Calculated properties

At the DFT (r2SCAN) level, Fe4Co3 (space group R3m) shows an interband ε2 at 0.5 eV of 28, an interband ε2 at 0.75 eV of 30, an interband ε2 at 1 eV of 28, an interband ε2 at 1.25 eV of 25, an interband ε2 at 1.5 eV of 19 and an interband ε2 at 2 eV of 18.
According to DFT (r2SCAN), tetragonal CoFe₂GaN (space group No. 123) has a L* (CIELAB colour) of 73, an a* coordinate in CIELAB color space of 0.00, a CIELAB yellow-blue coordinate b* of -1 and a chroma C* of 1.
According to r²SCAN + SOC, Tl6Se2S (space group C2/m) has an Eg (r2SCAN+SOC) of 0.49 eV.
At the r²SCAN+rVV10 with HSE06 band edges level, the tetragonal InGaP₂ (001) [zincblende (100)]/cubic GaAs (100) interface, lattice match 2 shows a valence-band offset (InGaP₂ minus GaAs) of -0.419 eV and a conduction-band offset (InGaP₂ minus GaAs) of 0.0556 eV. In experiments on the interface of Ga0.5In0.5P with GaAs, the valence band offset is 262 meV (GaAs's edge is the higher, film, lattice-matched, from band gap difference of 483 meV minus measured conduction band offset, infrared intersubband absorption). In experiments on the interface of GaAs with In0.5Ga0.5P, the conduction band offset is 0.12 eV (In0.5Ga0.5P's edge is the higher).
At the DFT (r2SCAN) level, tetragonal As₄Cu₃La₂Pt (space group No. 115) shows a La 5d orbital occupancy per atom of 2.1, a La 4f orbital occupancy per atom of 0.2, an EF-referenced center of mass of the occupied La 4f partial DOS of -1.88 eV, a Pt 5d orbital occupancy per atom of 9.0, an EF-referenced center of mass of the occupied Pt 5d partial DOS of -3.48 eV and a Cu 3d orbital occupancy per atom of 9.7.
According to DFT (PBEsol), cubic manganese diantimonide (space group No. 205) has a density of states N(E) averaged over approximately EF ± 0.4 eV of 0.579 states/eV per atom, a spin polarisation near the Fermi level of -41.38 % and a largest atomic spin magnetic moment of 3.166 μB. As measured, MnSb2 (Pnnm) has an ordered moment of 2.7 μB (for Mn, 4 K, powder neutron diffraction).
According to r²SCAN + SOC, orthorhombic B₄CrNi₂ (space group No. 71) has a magnetocrystalline anisotropy energy per unit volume of 0.33 MJ/m³ and a MCA energy of 0.11 meV per magnetic atom.
At the r²SCAN+rVV10 level, tetragonal AgAu₃Ba₂Sb₄ (space group No. 115) shows an interband ε2 at 3 eV of 13 and an interband ε2 at 5 eV of 7.1.
At the DFT (r2SCAN) level, Hf3SnO8 (space group P2) (remark: without LO-TO splitting) shows a highest-frequency Γ mode without LO–TO splitting of 774 cm-1.
According to r²SCAN with HSE06 band edges, Vac_B in tetragonal BN₃Sr₃ (space group No. 123) has a number of unpaired electrons (q = +1) of 2, a number of unpaired electrons (q = 0) of 1, a number of unpaired electrons (q = -1) of 0.00, a number of unpaired electrons (q = -2) of 1 and a number of unpaired electrons (q = -3) of 0.00.
According to r²SCAN+U and HSE06, jarosite (Fe₃H₆KO₁₄S₂) has an optical dielectric constant of 3.09, a phonon contribution to the static permittivity of 4.91, a real part of the refractive index of 1.76, a birefringence δ of 0.091, a below-bandgap Fresnel reflectance of 0.075 and an electronic polarizability αe of 26.1 Å³ per formula unit. Experimentally, it has a refractive index of 1.82 (jarosite, at 589 nm, single value) and a size of the birefringence of 0.105 (jarosite, at 589 nm).
According to r²SCAN+rVV10, orthorhombic AlAs₂NaRb₂ (space group No. 72) (at T = 300 K) has a median group speed of heat-carrying modes in the direction of poorest heat conduction of 1.2 km/s and a median relaxation time τ of the heat carriers in the most thermally resistive direction of 16 ps.
At the r²SCAN+rVV10 level, Zn2SnSiN4 (space group Pna21) shows a volume per atom of 11.7 Å³ per atom.
According to DFT (r2SCAN), hexagonal Hf₃Se₄ (space group No. 176) has a Bader volume averaged over Hf sites of 14.3 Å3 and a Bader volume averaged over Se sites of 29.0 Å3.
According to r²SCAN+DMFT at 600 K, Cu2V6O15 (space group P-1) has a smaller of the magnetic-ion shares of the valence and conduction band edge states in DMFT, taken as 0 when no gap exists or a wide band sets it of 0.00 %.
At the r²SCAN+rVV10 level, monoclinic AsHgSbSn₃ (space group No. 11) shows a Bader volume averaged over Hg sites of 28.1 Å3, a Bader volume averaged over Sn sites of 25.1 Å3, a Bader volume averaged over Sb sites of 28.7 Å3 and a Bader volume averaged over As sites of 26.2 Å3.
At the DFT (r2SCAN) level, tetragonal AuBiPd₂ (space group No. 123) shows a L* (CIELAB colour) of 82, an a* coordinate in CIELAB color space of -1, a CIELAB yellow-blue coordinate b* of 2 and a chroma C* of 2.
At the HSE06 + SOC level, p-type carriers in monoclinic Ag₂GeIn₂Se₆ (space group No. 9) shows a thermopower at 900 K for a doping level of 1e+18 cm⁻³ of 731 μV K⁻¹, a thermopower at 900 K for a doping level of 1e+19 cm⁻³ of 536 μV K⁻¹, a thermopower at 900 K for a doping level of 1e+20 cm⁻³ of 341 μV K⁻¹ and a thermopower at 900 K for a doping level of 1e+21 cm⁻³ of 162 μV K⁻¹.
According to DFT (r2SCAN), orthorhombic GaSb₂Sm (space group No. 20) has a resistivity ρ at 300 K of 41.0 μΩ·cm.
At the DFT (r2SCAN) level, BaPO3F (space group P21/c) shows a minimum phosphorus–oxygen bond distance d_min of 1.50 Å, a minimum phosphorus–fluorine bond distance d_min of 1.61 Å and a minimum barium–oxygen bond distance d_min of 2.73 Å.
At the r²SCAN+rVV10 level, tetragonal Cl₆InNpRb (space group No. 102) shows a convex hull distance ΔE_hull of 151 meV atom⁻¹, a cohesive energy Ec of 3.77 eV per atom, a density of 3.32 g/cm³ and a formation energy per atom including spin-orbit coupling of -1.953 eV per atom.
At the DFT (LDA) level, 1T-vanadium disulfide shows a density of states N(E) averaged over approximately EF ± 0.4 eV of 0.699 states/eV per atom and a largest atomic spin magnetic moment of 0.000 μB.
At the DFT (LDA) level, orthorhombic Pd₃Te₂ (space group No. 63) shows a density of states N(E) averaged over approximately EF ± 0.2 eV of 0.604 states/eV per atom.
According to hybrid DFT (HSE06), Mg2CdHgTe4 (space group P3m1) (+2% biaxial strain in the (0001) plane) has a lattice strain perpendicular to the (0001) planes of -1.507 %.